DFT results

formula	symmetry	system	experiment	method	remark	result
Ru5InSi4	P4/mmm	-	-	r²SCAN	-	⟨q_Bader⟩(Ru) -0.78 e; ⟨q_Bader⟩(In) 0.47 e; ⟨q_Bader⟩(Si) 0.86 e
KS₈Sb₅	Pc	-	-	B3LYP	it relaxed far from the starting structure	average volume per atom 33.1 Å^3/atom
InGeS3	P-31m	As on S's site	-	HSE	-	(2+/3+) charge transition level above the VBM 0.34 eV; (2+/3+) charge transition level below the CBM 1.57 eV; (1+/2+) charge transition level above the VBM 0.60 eV; (1+/2+) charge transition level below the CBM 1.31 eV; (1−/1+) charge transition level above the VBM 1.10 eV; (1−/1+) charge transition level below the CBM 0.81 eV
KLa₂NbO₆	C2/m	-	-	r²SCAN	-	Frohlich constant for electrons 5.07; conduction-band polaron binding energy 333 meV; mean longitudinal optical phonon energy 62 meV
lanthanum hafnate (110)/thorium dioxide (110) heterostructure	-	-	-	r2SCAN+rVV10 with HSE06 band edges	-	valence band step from ThO₂ to La₂Hf₂O₇ -0.35 eV; conduction band step from ThO₂ to La₂Hf₂O₇ -0.47 eV
CaGa₂O₇Sb₂	R32	-	-	evGW0@r2SCAN	-	computed E_g (direct) 5.444 eV
Ca₂O₇Sb₂	Imma	antisite calcium on the antimony sublattice, crystallographic site 4d, (x, y, z) = (0.25, 0.25, 0.75)	-	r2SCAN with HSE06 band edges	further charges may be stable	zero-phonon line energy E_ZPL for capture of an electron by the defect with charge -2 1.81 eV; lattice reorganization energy λ (e⁻ capture, initial q = -2) 1.49 eV; ⟨ħω⟩ (e⁻ capture, initial q = -2) 60 meV; lower bound on the electron–phonon coupling strength (Huang–Rhys S) for electron capture at defect charge -2 24.7; classical barrier for electron capture by multiphonon emission at a center of charge -2 0.02 eV
Ga₄Ir₃RhSr₂	P-4m2	-	-	r²SCAN	-	elastic shear modulus 40.0 GPa; E 108 GPa; Poisson's coefficient ν 0.35; ρ 9.90 g/cc; inverse volume compressibility 120 GPa; universal elastic anisotropy index 0.13
LiCu2PSe4	I-42m	-	-	r²SCAN	-	density of states effective mass for electrons 2.4 m0; effective density of states at the conduction band edge at room temperature 9.5e+19 cm^-3; energy difference between the first and second conduction bands 0.59 eV; effective hole mass 0.77 m0; m_dh* 2.2 m0; effective density of states at the valence band edge at room temperature 8e+19 cm^-3
LaZn2Al5	Immm	-	-	r²SCAN	-	bare intraband plasma frequency ħω_p 5.55 eV; minimum Drude plasma frequency over polarization directions 5.28 eV; lowest volume plasmon energy E_p 13.60 eV; localised surface plasmon Q factor (−ε_1/ε_2) for 633 nm light 0.26; solar absorptivity of the opaque material 29 %; visible light transmittance of a 10 nm film 13 %
O₇Sc₃W	C222₁	-	-	r2SCAN+U shifted to the HSE06 gap	-	refractive index n (λ → ∞) 2.27; optical permittivity ε_opt 5.14; n at 589 nm 2.37; birefringence in the long-wavelength limit 0.098; 589 nm birefringence 0.132; direct absorption onset at α = 1 μm⁻¹ 1.92 eV
FeMnTiW	F-43m	-	-	r2SCAN with spin–orbit coupling	-	iron orbital moment m_orb for S ∥ c 0.042 μ_B; Fe orbital moment for magnetization along the a axis 0.042 μ_B
Al₅As₅GaP	P3m1	-	-	PET-OMAD-S (machine-learned potential)	-	enthalpy of formation -0.43 eV per atom
Al₂Ga₂Mg₃	Immm	-	-	r²SCAN	-	(ρλ)_max (worst transport axis) 10.4 ×10⁻¹⁶ Ω m²
Al₂PrZn₂	I4/mmm	-	-	r²SCAN	-	bare intraband plasma frequency ħω_p 4.89 eV; minimum Drude plasma frequency over polarization directions 3.83 eV; lowest volume plasmon energy E_p 13.60 eV; solar absorptivity of the opaque material 40 %; visible light transmittance of a 10 nm film 19 %; spectral width of the indefinite-permittivity range 0.00 eV
NbO₈Ta₂	P-1	-	-	r²SCAN	-	bulk modulus B_0 192 GPa
Cs4OsO4	I4/m	-	-	r²SCAN	-	enthalpy of formation -1.41 eV per atom
CoNb₄Pt₃	Pmm2	-	-	r²SCAN	-	energy above hull (E_hull) 63 meV atom⁻¹; cohesive energy of the solid 6.44 eV per atom; ρ 13.28 g/cc; formation energy E_f calculated with spin–orbit coupling (SOC) -0.499 eV per atom
CaINSr	P-6m2	-	-	r²SCAN	-	hole eff. mass (directional harmonic avg.) 4.795 m0; Hill shear modulus 30.84 GPa; Young's modulus (Voigt–Reuss–Hill average) 76.83 GPa; ΔE (vs. R-3m phase) -1.09 meV atom⁻¹; ν_H 0.246
AuC₂K	P4₂/mmc	+1.2% biaxial strain parallel to (001)	-	WC	-	E(ε) − E(0) 4.735 meV atom⁻¹; average in-plane stress (σ_xx + σ_yy)/2 (tensile > 0) 2.589 GPa
Lu₃O₇Ta	Pnma	-	-	r2SCAN shifted to the HSE06 gap	-	refractive index n (λ → ∞) 2.02; optical permittivity ε_opt 4.10; n at 589 nm 2.06; birefringence in the long-wavelength limit 0.050; 589 nm birefringence 0.056; Abbe number (ν_d) 42
In₃Ru	P4₂/mnm	with r2SCAN cell and atomic positions	-	G0W0@r2SCAN	-	computed E_g 0.49 eV
Ta15Nb	Cmmm	-	-	r²SCAN	-	electron occupation of the 5d subshell per tantalum atom 4.0; DOS-weighted average of E − E_F over occupied Ta 5d states -1.71 eV; electron occupation of the 4d subshell per niobium atom 4.4; DOS-weighted average of E − E_F over occupied Nb 4d states -1.68 eV
INa	Fm-3m	-	shear modulus = 8.4 GPa, Young's modulus = 22 GPa, Poisson's ratio = 0.274 (298.15 K), C11 = 30.25 GPa (NaCl structure, single crystal, 298 K, adiabatic, ultrasonic), C12 = 9.12 GPa (cubic, single crystal)	GGA-PBE	-	isotropic shear modulus 8.37 GPa; tensile modulus (isotropic) 21.2 GPa; orientation-averaged Poisson's ratio 0.267; stiffness matrix element C11 29.6 GPa; stiffness matrix element C12 7.9 GPa; stiffness matrix element C13 7.9 GPa